Simulation summary

formula; symmetry; case; functional; remark; result; observed
cubic RuRhAgCu; F-43m; -; MACE-MPA-0 (machine-learned potential); -; frequency of the lowest Γ-point optical mode (negative values denote imaginary frequencies) 104.8 cm^-1; -
cubic KF (potassium fluoride); Fm-3m; +2% biaxial strain in the (001) plane; PET-OMat-S (machine-learned potential); -; "strain energy 3.093 meV atom⁻¹; avg. in-plane stress (+ = tension) 1.173 GPa"; -
orthorhombic GdTiVB6; Pmma; -; PBE; -; bulk modulus 219 GPa; -
Hf4Al2CN; P-3m1; +1% biaxial strain in the (0001) plane; PBEsol; -; out-of-plane strain normal to (0001) -0.789 %; -
hexagonal Gd3PdAg2Al3; P-62m; -; r2SCAN; -; "maximum local magnetic moment 7.23 Bohr magnetons; magnetization 1.44 T; Fermi-level spin polarization magnitude 3 %; energy gain of the FM state over the most stable alternative spin configuration 39 meV per magnetic atom"; -
TlGa(SO4)2; P321; -; r2SCAN; -; cell volume per atom 15 A^3/atom; -
tetragonal MgHg2Te3; I-4m2; -; PBEsol; -; bulk modulus 40 GPa; -
hexagonal RbNiF3 (rubidium nickel fluoride); P63/mmc; -; r²SCAN+U; -; "maximum local magnetic moment 1.74 Bohr magnetons; magnetization 0.00 T; energy gain of the FM state over the most stable alternative spin configuration -33 meV per magnetic atom"; RbNiF3 (6H hexagonal perovskite, P63/mmc): saturation moment per atom 0.152 μB (4.2 K)
trigonal BaAlGeH; P3m1; -; r2SCAN; -; cell volume per atom 22 A^3/atom; volume 21.32 Å³/atom (300 K, diffraction)
MgMn5As4; Aea2; -; r2SCAN; -; ΔEf -0.5 eV atom⁻¹; -
hexagonal cadmium selenide; -; -; PBE; -; calculated smallest valence-to-conduction band gap at the same k-point 0.531 eV; band gap 1.74 eV (hexagonal)
monoclinic ErNb3C4; P2/c; -; r2SCAN; -; cell volume per atom 12 A^3/atom; -
NbRhAs; Pnma; -; r2SCAN; -; "volumetric mass density 9.73 g/cm³; decomposition energy (negative if stable) 19 meV atom⁻¹; atomisation energy per atom 5.58 eV atom⁻¹; DOS at the Fermi level 0.61 per eV per atom"; -
tetragonal Rb2CdF4; I4/mmm; gap: HSE06, wavelength: 589, thickness: 500; r²SCAN+rVV10 with independent particles and HSE06's gap, where absorption reaches 1 per μm; by direct transitions alone, 1.27 eV above the indirect gap; photon energy at α = 1 × 10⁴ cm⁻¹ 7.18 eV; -
orthorhombic RbNaMg2F6; Cmc21; -; r2SCAN; -; net magnetization 0.0 μB per atom; -
tetragonal CsAlTe2; I4/mcm; -; HSE06; -; net magnetization 0.0 μB per atom; -
orthorhombic GdFeC2; Amm2; -; r2SCAN; -; ΔEf -0.2 eV atom⁻¹; -
trigonal Ag2CuTi; P3m1; -; PBEsol; -; cell volume per atom 15 A^3/atom; -
monoclinic Na2PtBr6 (sodium hexabromoplatinate(IV)); P21/c; -; r²SCAN+rVV10; -; ΔEf -1.0 eV atom⁻¹; Na2PtBr6 (phase not stated): formation enthalpy -221.8 kcal/mol (298 K)
trigonal Ba2Fe(CN)6; P-3; -; r²SCAN+rVV10; -; "volumetric mass density 3.62 g/cm³; decomposition energy (negative if stable) 95 meV atom⁻¹; atomisation energy per atom 6.09 eV atom⁻¹"; -
Dy4RhAl; F-43m; -; r2SCAN; -; "volumetric mass density 8.57 g/cm³; decomposition energy (negative if stable) -32 meV atom⁻¹; DOS at the Fermi level 0.58 per eV per atom"; -
tetragonal PdPtBe2; I4/mmm; -; r2SCAN; -; calculated E_gap 0.0 eV; -
rhombohedral CoWF6; R-3; -; r²SCAN+U; -; "volumetric mass density 5.59 g/cm³; decomposition energy (negative if stable) -34 meV atom⁻¹"; -
kotulskite (palladium monotelluride); -; -; LDA; -; "DOS near EF (about ±0.2 eV) 0.486 states/eV per atom; avg. Fermi velocity vF 5.945 10⁵ m/s"; -
knock-on displacement of Tl in GaAs at a strain of −0.2%; -; -; VASP (LDA); -; "incident-electron energy threshold for knock-on damage 678 keV; Frenkel pair energy 5.05 eV; return barrier 0.248 eV; ΔV_rel of the defect pair -3.59 Å³"; -
monoclinic NaBi5S8; C2/m; -; r²SCAN+rVV10; -; "volumetric mass density 6.16 g/cm³; decomposition energy (negative if stable) 10 meV atom⁻¹; atomisation energy per atom 3.32 eV atom⁻¹"; -
monoclinic BiSb5Te9; Cm; two-dimensional crystal, 2 layers; PET-MAD-S 1.6+D3(BJ) (machine-learned potential); -; cleavage energy 0.3 J m-2; -
NaAlI4; Pnma; -; r²SCAN+rVV10; -; net magnetization 0.0 μB per atom; -
Cs4Ni3In5; P-3m1; no spin; r2SCAN; -; "volumetric mass density 3.76 g/cm³; atomisation energy per atom 2.57 eV atom⁻¹; DOS at the Fermi level 0.52 per eV per atom"; -
tetragonal Cs2LiPdCl6; P4/mmm; -; r²SCAN+rVV10; -; "volumetric mass density 3.81 g/cm³; decomposition energy (negative if stable) 16 meV atom⁻¹; atomisation energy per atom 3.25 eV atom⁻¹"; -
CaGd2Se4; Fd-3m; -; r2SCAN; -; cell volume per atom 31 A^3/atom; -
rhombohedral BaCN2 (barium cyanamide); R3m; -; HSE06; -; calculated minimum vertical gap between the valence and conduction bands 4.43 eV; -